Calculated properties

Heusler ZrNi$_2$In in Fm$\bar{3}$m | PET-OMAD-S (machine-learned potential) | lowest optical-branch frequency at the BZ center (negative for an imaginary mode) 109.4 1/cm | direction-averaged CLTE at 300 K 13.55 ×10⁻⁶ K⁻¹ | macroscopic Grüneisen parameter at 300 K 2.226 | heat capacity at constant pressure (300 K) 98.28 J/(mol K) | entropy at 298.15 K 147.76 J/(mol K)
L12 Ag$_3$In | PET-OMAD-S (machine-learned potential) | lowest optical-branch frequency at the BZ center (negative for an imaginary mode) 89.86 1/cm | direction-averaged CLTE at 300 K 15.85 ×10⁻⁶ K⁻¹ | macroscopic Grüneisen parameter at 300 K 1.954 | heat capacity at constant pressure (300 K) 100.48 J/(mol K) | entropy at 298.15 K 182.20 J/(mol K); vs experiment: Ag3In (alloy, P63/mmc): linear thermal expansion coefficient 18.63 10⁻⁶/K (343 to 523 K, thermomechanical analysis)
L21 YCu$_2$In | DFT-PBEsol | lowest optical-branch frequency at the BZ center (negative for an imaginary mode) 107.7 1/cm | direction-averaged CLTE at 300 K 15.74 ×10⁻⁶ K⁻¹ | macroscopic Grüneisen parameter at 300 K 1.986 | heat capacity at constant pressure (300 K) 100.20 J/(mol K) | entropy at 298.15 K 160.36 J/(mol K)
KYS2 in R-3m | PET-OMAD-S (machine-learned potential) | lowest optical-branch frequency at the BZ center (negative for an imaginary mode) 102.5 1/cm | direction-averaged CLTE at 300 K 16.46 ×10⁻⁶ K⁻¹ | linear thermal expansion coefficient perpendicular to the c axis at 300 K 14.92 ×10⁻⁶ K⁻¹ | linear thermal expansion coefficient parallel to the c axis at 300 K 19.53 ×10⁻⁶ K⁻¹ | macroscopic Grüneisen parameter at 300 K 1.403 | heat capacity at constant pressure (300 K) 95.48 J/(mol K)
w-BN | DFT-PBEsol | lowest optical-branch frequency at the BZ center (negative for an imaginary mode) 468.5 1/cm | direction-averaged CLTE at 300 K 1.676 ×10⁻⁶ K⁻¹ | linear thermal expansion coefficient perpendicular to the c axis at 300 K 1.659 ×10⁻⁶ K⁻¹ | linear thermal expansion coefficient parallel to the c axis at 300 K 1.709 ×10⁻⁶ K⁻¹ | macroscopic Grüneisen parameter at 300 K 0.840 | heat capacity at constant pressure (300 K) 16.362 J/(mol K); vs experiment: linear thermal expansion coefficient 2.7 10⁻⁶/K (wurtzite, 296 K), linear thermal expansion coefficient 2.3 10⁻⁶/K (wurtzite, in the basal plane, 300 K), linear thermal expansion coefficient 2.7 10⁻⁶/K (wurtzite, along c, 300 K), heat capacity 16.51 J/(mol K) (w-BN (wurtzite), 300 K)
α-CaF$_2$ | DFT (LDA) | lowest optical-branch frequency at the BZ center (negative for an imaginary mode) 278.9 1/cm | direction-averaged CLTE at 300 K 15.85 ×10⁻⁶ K⁻¹ | macroscopic Grüneisen parameter at 300 K 1.707 | heat capacity at constant pressure (300 K) 66.15 J/(mol K) | entropy at 298.15 K 64.92 J/(mol K); vs experiment: linear thermal expansion coefficient 19 10⁻⁶/K (293 K), Grüneisen parameter 1.83, heat capacity 68.7 J/(mol K) (fluorspar, 303 K), standard entropy 68.87 J/(mol K)
LuPd$_3$ in Pm$\bar{3}$m | PET-OMAD-S (machine-learned potential) | lowest optical-branch frequency at the BZ center (negative for an imaginary mode) 119.4 1/cm | direction-averaged CLTE at 300 K 8.024 ×10⁻⁶ K⁻¹ | macroscopic Grüneisen parameter at 300 K 1.488 | heat capacity at constant pressure (300 K) 98.20 J/(mol K) | entropy at 298.15 K 164.52 J/(mol K)
Sc$_3$PbC in Pm$\bar{3}$m | DFT-PBEsol | lowest optical-branch frequency at the BZ center (negative for an imaginary mode) 126.3 1/cm | direction-averaged CLTE at 300 K 8.635 ×10⁻⁶ K⁻¹ | macroscopic Grüneisen parameter at 300 K 1.365 | heat capacity at constant pressure (300 K) 111.35 J/(mol K) | entropy at 298.15 K 137.30 J/(mol K)